DFT results

Within hybrid DFT (HSE06), Li2PdI6 (P-31m) is found to have a calculated band gap of 1.2 eV.
L21 MnCo2Ge (at a pressure of 7.5 GPa) was studied in hybrid DFT (HSE06), where its calculated band gap equals 0.0 eV. In experiments on MnCo2Ge (L21 Heusler, Fm-3m) at ambient pressure, the band gap is 0 eV (metallic, no gap).
SrMgSb2 (I4/mmm) was studied in r2SCAN+rVV10, where its calculated band gap equals 0.0 eV.
Ru2NiAl3 (Cmmm) was studied in WC, where its calculated band gap equals 0.0 eV.
Within rMS-RPBEl, NiGe (P213) (on the lattice of RhGe) is found to have a calculated band gap of 0.0 eV.
Within hybrid DFT (HSE06), Cd4Hg2SeTe5 (Cm) (at a pressure of 3 GPa) is found to have a calculated band gap of 1.0 eV.
Within hybrid DFT (HSE06), C7H3O2N2Cl (P-1) is found to have a calculated band gap of 3.7 eV.
BaTiPb2O6 (F-43m) was studied in PBEsol+U, where its calculated band gap equals 1.6 eV.
Hf3ZrC2N2 (Cmmm) was studied in DFT (r2SCAN), where its calculated band gap equals 0.0 eV.
Within hybrid DFT (HSE06), Ga8As3Sb5 (P3m1) ([11-20], [1-100] shear strain component = +0.75%) is found to have a calculated band gap of 0.0 eV.
Within HISS+SOC, HfMo2C3 (P-3m1) is found to have a calculated band gap of 0.0 eV.
Within hybrid DFT (HSE06), Li2CrTiSe4 (P2/m) is found to have a calculated band gap of 1.1 eV.
Within hybrid DFT (HSE06), KLiCrSe3 (P2_1/m) is found to have a calculated band gap of 0.0 eV.
Within DFT (PBEsol), Ag2CO3 (P21/m) (+1.5% biaxial strain in the (010) plane) is found to have a calculated band gap of 0.5 eV. When unstrained Ag2CO3 (monoclinic, P21/m) is measured, the band gap is 2.5 eV.
NiV4S8 (P63/mmc) was studied in DFT (r2SCAN), where its calculated band gap equals 0.0 eV.
Within GW (G₀W₀@HSE06), rock-salt ZnO is found to have a calculated band gap of 3.0 eV. As measured, ZnO (wurtzite, P63mc) has a band gap of 3.38 eV.
Rh3P3I5Cl (P31m) was studied in M08-HX, where its calculated band gap equals 3.0 eV.
Within hybrid DFT (HSE06), cubic La2O3 is found to have a calculated band gap of 4.9 eV. Experiment gives La2O3 (C-form, Ia-3) an optical gap of 5.6 eV (film, onset of strong absorption, UV absorption edge).
Within r2SCAN+rVV10, Ca4BiS2 (Cmcm) is found to have a calculated band gap of 0.4 eV.
BaSrRu2Si2 (P4mm) was studied in hybrid DFT (HSE06), where its calculated band gap equals 0.0 eV.
MgLu2RhO6 (R-3) was studied in PBEsol+SOC, where its calculated band gap equals 0.0 eV.
Pb2TiO4 (P42/mbc) was studied in DD-r2SCANH with spin-orbit coupling, where its calculated band gap equals 3.0 eV.
Within r2SCANh, Mg4Sn3S7 (Imm2) (at a pressure of 1.5 GPa) is found to have a calculated band gap of 0.7 eV.
SrYCuS3 (P2_1/m) was studied in hybrid DFT (HSE06), where its calculated band gap equals 1.7 eV.
C14H8S4 (P-1) was studied in hybrid DFT (HSE06), where its calculated band gap equals 2.8 eV.
Within hybrid DFT (HSE06), a random alloy of Ge0.367Sn0.633 (Fd-3m) is found to have a calculated band gap of 0.0 eV.
Ti2TaPd (P4/mmm) was studied in DFT (r2SCAN), where its calculated band gap equals 0.0 eV.
Within DD-RSH-CAM, AlNbO4 (Cmcm) (constrained to the AlVO4 lattice) is found to have a calculated band gap of 6.6 eV.
Sr3ZnAl4 (Pmmn) was studied in DFT (r2SCAN), where its calculated band gap equals 0.0 eV.
Within TPSSh, CdZn4S5 (R3m) is found to have a calculated band gap of 2.5 eV. Experiment gives CdZn4S5 (alloy, F-43m) a band gap of 3.25 eV (film, 190 nm, optical absorption).
Within hybrid DFT (HSE06), Zr2TaNbGe2 (Immm) (under biaxial strain of +1.5% in the (001) plane) is found to have a calculated band gap of 0.0 eV.
Li2BaPu2O7 (I4/mmm) was studied in hybrid DFT (HSE06), where its calculated band gap equals 2.5 eV.